DFT results

| Compound | Space group | System | Functional | Remark | Result | measured |
|---|---|---|---|---|---|---|
| h-YInO3 | - | - | HSE06 hybrid DFT | - | calculated band gap 3.6 eV | band gap = 3.8 eV (powder, diffuse reflectance edge) |
| triclinic Ta2Sn3SSe9 | P1 | V_{Se}⁰ center (site 9 of 9), relative to the pure elements, supercell of 30 atoms | DFT-LDA | doubtful: it includes the strain energy of another functional's geometry | defect formation energy 1.3 eV | - |
| orthorhombic KSi3As3 | Pbam | - | HSE06, with r2SCAN's spin-orbit correction | - | calculated band gap in the cell 2.02 eV | - |
| Si | - | N_{Si}–Te_{Si} center | HSE06 hybrid DFT | - | binding energy (positive if they attract) (N_Si(0) + Te_Si(+1) → N_Si–Te_Si(+1)) 2.49 eV | - |
| orthorhombic Mg2GaAsN4 | Pmn2_1 | - | Boltzmann equation in r2SCAN | - | share of the lattice thermal conductivity that is tunnelling between modes at 300 K by the Boltzmann equation in r2SCAN 0.39 %; ratio of the best direction's lattice thermal conductivity to the worst's at 300 K by the Boltzmann equation in r2SCAN 1.46; lattice thermal conductivity in r2SCAN at 300 K in the worst direction 45.6 W/(m K); mean width of the phonons, as a share of their frequency, at 300 K by the Boltzmann equation in r2SCAN 0.52 %; mean lattice thermal conductivity at 300 K by the Boltzmann equation in r2SCAN 59.12 W/(m K) | - |
| cubic Cs2LiNF6 | Fm-3m | pressurized to 9 GPa | r2SCAN meta-GGA | - | volume 13 Å³/atom | - |
| rhombohedral MnPtF6 | R-3 | for T = 600 K | r2SCAN+U | - | frequency below which heat is carried in 100 nm grains (50%) 55 cm-1; frequency below which heat is carried in 100 nm grains (90%) 162 cm-1 | - |
| orthorhombic SmTeI | Pmmn | - | HSE06 hybrid DFT | 4f levels left out | calculated band gap 2.0 eV | - |
| tetragonal In2GeS | I-42d | - | r2SCAN+rVV10 and r2SCAN | - | largest shear thickness coupling k2 0.7 %; largest clamped film e31f 0.18 C/m²; largest harvesting figure 0.2 GPa | - |
| CaAl2Si2-type BaMg2As2 | - | (10-11) face, outermost layer Mg, subsurface As, from the bulk band edges | HSE06 hybrid DFT | - | surface ionization energy 3.9 eV | - |
| orthorhombic Na3Lu(CO3)3 | Ama2 | - | r2SCAN meta-GGA | - | mean electron mass 0.79 m_e | - |
| orthorhombic CaCN2 | Pnma | - | r2SCAN meta-GGA | - | mean Bader charge (Ca) 1.60 e; mean Bader charge (C) 1.71 e; mean Bader charge (N) -1.66 e | - |
| monoclinic Y6N5F | C2/m | -1% (001) biaxial strain | PET-MAD-S 1.6 (machine-learned potential) | - | volume 15 Å³/atom | - |
| VWCr | Cmcm | - | r2SCAN meta-GGA | - | elastic constant (C44) 89.2 GPa; elastic constant (C55) 152 GPa; elastic constant (C66) 92.2 GPa | - |
| Nb2GaC MAX phase | - | (0001) face | the study of adsorption in HSE06 (starting from r2SCAN's structures) | - | adsorption energy of H by HSE06 -1.33 eV | - |
| hexagonal YSc2B6 | P6/mmm | - | r2SCAN meta-GGA | - | field gradient Vzz (Y) 0.30 ×10²¹ V/m²; field gradient's asymmetry (Y) 0.00; field gradient Vzz (Sc) 1.04 ×10²¹ V/m²; field gradient's asymmetry (Sc) 0.00; quadrupole coupling size (Sc) 5.51 MHz; highest NQR line (Sc) 1.18 MHz | - |